First-principles data

Within DFT (r2SCAN), the (110) face of CrB-type ScSi (outermost layer Sc, subsurface Si) is found to have a specific surface energy of 1.9 J/m^2.
Li2AgAl in F-43m was studied in DFT (r2SCAN), where its calculated band gap equals 0.0 eV.
Within DFT (r2SCAN), B2 AuCd in Pm-3m is found to have a volume of 19 Å^3/atom. Experiment gives it a volume of 18.30 Å³/atom (diffraction).
Within r²SCAN+U, NiPt(BO3)2 in R-3 (at 600 K) is found to have a phonon thermal conductivity in the a direction inside one 100 nm grain of 10 W/(m·K), a b-axis κ_ph within one 100 nm crystallite of 10 W/(m·K) and a κ_L ∥ c (within one 100 nm grain) of 5.7 W/(m·K).
Rh2O3(II)-type Ga2O3 was studied in DFT (r2SCAN) (remark: doubtful), where its harmonic average of the effective mass of holes over crystal directions equals 1.994 m_e.
Within DFT (PBEsol), SrSeO3 in P21/m is found to have a volume of 15 Å^3/atom. As measured, it has a volume of 15.29 Å³/atom (295 K, diffraction).
Within DFT (r2SCAN), La2VAgN in P4/mmm is found to have a free-carrier plasma frequency of 3.70 eV, a Fermi velocity v_F (rms) of 4.98 ×10⁵ m/s, an electrical resistivity times electron MFP of 18.5 ×10⁻¹⁶ Ω m², a min. plasma freq. of 3.67 eV, a Drude plasma energy (maximum over directions) of 3.77 eV and a product of resistivity and electron mean free path along the most favourable axis of 18.3 ×10⁻¹⁶ Ω m².
Within r²SCAN+rVV10, SiC(110) [F-43m]/Cu3VS4(110) is found to have a work of interfacial separation of 1.35 J/m^2, a shortest interatomic distance across the interface of 1.97 Å and an interfacial dipole shift of 0.87 eV.
the Al2O3–crystalline Pd3Re interface, with 2 O/nm² at the interface was studied in DFT (r2SCAN) (remark: a learned potential made the glass), where its vacuum WF of the gate electrode with the dielectric removed equals 5.538 eV and its unrelaxed W_sep equals 1.722 J/m^2.
Within DFT (r2SCAN), Sc2Ir3Si4 in Cmce is found to have an average Bader charge of Sc of 1.60 e, an average Bader charge of Ir of -1.85 e and an average Bader charge of Si of 0.58 e.
GaAsO4 in C2221 was studied in DFT (r2SCAN) (remark: signs depend on the cell's orientation), where its SHG tensor component d14 equals -0.30 pm/V.
Within r²SCAN+rVV10, K3AgSe4 in Immm is found to have an Ag 4d contribution to N(E_F) in states per eV per Ag atom of 0.29 and a Se 4p contribution to N(E_F) in states per eV per Se atom of 0.76.
Within DFT (r2SCAN), the GaSb(100)–NiGe interface is found to have an interfacial energy of 0.849 J/m^2.
Within r²SCAN+rVV10, hexagonal C(0001)/RbCl(100) is found to have a shortest interatomic distance across the interface of 3.36 Å and an interfacial dipole shift of -0.0657 eV.
Within hybrid DFT (HSE06), Ba2CaCu2CdO6 in P4/mmm is found to have a largest magnitude of the magnetisation integrated over one Cu-centred atomic sphere of 0.65 μB.
Within spin-polarised G₀W₀@r²SCAN (with r²SCAN+U's spin-orbit coupling added), HfNbO4 in I41md (start: r²SCAN) is found to have a CBM exchange splitting Δ_ex (G₀W₀/r²SCAN + SOC) of 0.00 eV and a position of the lowest empty d state relative to the CBM from r²SCAN-based G₀W₀ with spin-orbit coupling of 0.00 eV.
Within r²SCAN+rVV10, CaMgSbI in R-3m is found to have an energy above the hull (EAH) of 7 meV per atom, an atomisation energy per atom of 3.31 eV per atom, a ρ_calc of 3.93 g/cc and a ΔH_f (incl. SOC) of -1.229 eV per atom.
Hf9Mo4Fe in P63/mmc was studied in DFT (r2SCAN), where its closest Hf–Fe contact distance equals 2.54 Å, its d_NN(Mo–Mo) equals 2.68 Å and its closest Hf–Mo contact distance equals 2.90 Å.
YAlGeO5 in Pbam was studied in DFT (r2SCAN), where its single-axis rms displacement u_rms (Y, 0 K) equals 0.033 Å, its single-axis rms displacement u_rms (Al, 0 K) equals 0.041 Å, its single-axis rms displacement u_rms (Ge, 0 K) equals 0.032 Å and its single-axis rms displacement u_rms (O, 0 K) equals 0.051 Å.
LaYRu4P4 in P4/mmm was studied in DFT (r2SCAN), where its B_0 equals 141 GPa.
Within DFT (r2SCAN), CoAl2Si2 in C2/m is found to have a ⟨ε_2^inter⟩ (800–2500 nm) of 26.
Within DFT (r2SCAN), Ba3Ir4Sn16 in I4/mmm is found to have a calculated SOC-corrected band gap of 0.00 eV.
Rb3Pu2ZrSe6 in C2/m was studied in r²SCAN+rVV10, where its formation energy per atom equals -1.7 eV per atom.
Within SCAN+rVV10, SrAl4O7 in C2/c (+1% biaxial strain in the (001) plane) is found to have a volume of 13 Å^3/atom. In the lab, unstrained SrAl4O7 (C2/c) shows a volume of 13.03 Å³/atom (diffraction).